DFT results

1. triclinic iron orthovanadate (P-1): r²SCAN+U compression modulus 97 GPa; vs experimental value: bulk modulus = 80 GPa (give or take 4, by x-ray diffraction under pressure, on a single crystal)
2. Al₂BiP (I-42d): DFT (r2SCAN) compression modulus 64 GPa
3. HfTi4N4 (I4/m): DFT (r2SCAN) compression modulus 247 GPa
4. double perovskite Ba2CdWO6 (Fm-3m): hybrid DFT (HSE06) compression modulus 131 GPa
5. BaCa2Ga2Al3 (P63/mmc): DFT (r2SCAN) compression modulus 49 GPa
6. Y₃Ga₄Si₂ (C2/m): DFT (r2SCAN) compression modulus 90 GPa
7. Ga₄BiAs₃ (P-43m): r²SCAN+rVV10 compression modulus 64 GPa
8. NbNiSn (F-43m): DFT (r2SCAN) compression modulus 156 GPa
9. Pb₂H₂Cl₄ (P2₁/c): rVV10 compression modulus 15 GPa
10. Ag2Cu2In (R-3m): PET-OMat-S (machine-learned potential) compression modulus 81 GPa
11. MgTiN2 (R-3m): DFT (r2SCAN) compression modulus 218 GPa
12. Sc₂ZrTaReOs₃ (Pmm2): DFT (r2SCAN) compression modulus 217 GPa
13. La2CoF8 (C2/m): r²SCAN+U compression modulus 84 GPa
14. cubic perovskite CsCdBr3 (Pm-3m): r²SCAN+rVV10 compression modulus 32 GPa
15. BaIr2Al9 (P6/mmm): DFT (r2SCAN) compression modulus 94 GPa
16. Cr₂Co₃Ir₃ (Pm): DFT (r2SCAN) compression modulus 213 GPa
17. La3Ga2Si2 (C2/m): DFT (r2SCAN) compression modulus 59 GPa
18. Sr₄InP (C2/c): DFT (r2SCAN) compression modulus 22 GPa
19. Sc₃CoZn (Fmmm): DFT (r2SCAN) compression modulus 76 GPa
20. Y₆Pd₅Au (Immm): DFT (r2SCAN) compression modulus 97 GPa
21. LaPt₆B₂ (P6/mmm): DFT (r2SCAN) compression modulus 183 GPa
22. V8Al (Immm): SevenNet-0 (machine-learned potential) compression modulus 167 GPa
23. Zr₃ZnC (Cmcm): DFT (r2SCAN) compression modulus 130 GPa
24. Ba8Co7O21 (Cc): r²SCAN+U compression modulus 97 GPa
25. lithium zinc arsenide (LiZnAs) (F-43m), fixed LiZnP cell: DFT (LDA) compression modulus 103 GPa
26. D022 HfGa₃: DFT (r2SCAN) compression modulus 114 GPa
27. Re₂AlGaSi₂ (P2₁/m), superlattice with 2/2 periodicity: PET-OMAD-S (machine-learned potential) compression modulus 202 GPa
28. BiMnIn₂Se₆ (C2/c): r²SCAN+rVV10 compression modulus 49 GPa
29. Y₃ScS₄ (Cmmm): DFT (r2SCAN) compression modulus 101 GPa
30. C₈H₈ClCuN₂ (P-1): r²SCAN+rVV10 compression modulus 14 GPa
31. SrPdSn2Si (I4mm): DFT (r2SCAN) compression modulus 72 GPa
32. Mg₂ZnF₆ (P-3m1): DFT (r2SCAN) compression modulus 79 GPa